Computed values

1. Pa2CN2 [P-3m1]: r2SCAN net magnetic moment μ 0.0 μ_B/atom
2. NaLi5(CO3)3 [P1]: HSE06 net magnetic moment μ 0.0 μ_B/atom
3. Ba2HfO4 (barium hafnium oxide) [I4/mmm]: HSE06 theoretical direct band gap 5.07 eV, ρ 7.36 g/cc, formation energy with respect to competing phases -11 meV/atom
4. Na3Mo4O12 [P4/mmm]: r2SCAN net magnetic moment μ 0.0 μ_B/atom
5. cubic NbC: PBEsol a 4.448 Å, ρ 7.919 g/cc, mean nearest-neighbor separation 2.224 Å, mean interatomic distance between niobium and its 6 nearest neighbouring atoms 2.224 Å [experimental value: a = 4.47 Å (fcc, 298 K), density 7.798 g/cm³ (B1, X-ray density)]
6. FeSbO3 [Pcca]: r2SCAN+rVV10 largest atomic magnetic moment 3.54 μB, spontaneous magnetization 0.00 T, energy advantage of parallel spin alignment over the best alternative arrangement -323 meV per magnetic atom
7. Hf6PbBi [Pm-3]: PBEsol ρ 14.25 g/cc, density of states at the Fermi energy 1.29 per eV per atom
8. rock-salt KBr: PBEsol modulus of rigidity (Hill average) 8.17 GPa, Young's modulus E in the Hill approximation 20.84 GPa, elastic stiffness coefficient c11 37.01 GPa, elastic stiffness coefficient c12 4.80 GPa, elastic stiffness coefficient c44 4.99 GPa, maximum phonon frequency at Γ (simulation cell) 122.7 cm^-1 [experimental value: shear modulus 7.9 GPa (298 K, Hill average of single-crystal elastic constants, ultrasonic), Young's modulus 27 GPa, C11 34.76 GPa (NaCl structure, single crystal, 298 K, adiabatic, ultrasonic), C12 5.8 GPa (adiabatic), C44 5.1 GPa (rock-salt, single crystal, 293 K)]
9. dolomite CaMgC2O6 [R-3], biaxially strained by -1% in the (0001) plane: PBEsol (remark: doubtful) electron band mass 1.84 mₑ
10. SbI3 [C2/m]: r2SCAN+rVV10 cell volume per atom 42 Å^3/atom [experimental value: SbI3 (R-3): volume 42.20 Å³/atom (diffraction)]
11. LaB3C3 [Pmma]: r2SCAN formation energy per atom -0.3 eV per atom
12. MnCo2B (manganese cobalt boride) [Pnma]: r2SCAN largest atomic magnetic moment 3.04 μB, spontaneous magnetization 1.76 T, abs(P(E_F)) 42 %
13. Ba2NiSi3 [P-62m]: r2SCAN plasma energy ħω_p (r2SCAN) 2.71 eV, 300 K resistivity of 8-nm-wide square nanowires calculated with the r²SCAN functional 24.0 μΩ·cm, phonon-limited resistivity at 77 K from the Ziman formula (r2SCAN) 9.15 μΩ·cm, r2SCAN phonon-limited TCR at 300 K 0.368 % per K, Drude relaxation time at 300 K (r2SCAN) 12.5 fs, maximum-to-minimum directional resistivity ratio from the r²SCAN functional 11.43
14. NaCl-type CaTe, pressurized to 2 GPa: r2SCAN+D3(BJ) cell volume per atom 31 Å^3/atom [experimental value: CaTe (Fm-3m) at ambient pressure: volume 31.93 Å³/atom (diffraction)]
15. rock-salt BaO [Fm-3m]: PBEsol cell volume per atom 21 Å^3/atom
16. Ba2PdUO6 (barium palladium uranium oxide) [C2/m]: r2SCAN+rVV10 theoretical VBM–CBM gap 1.3 eV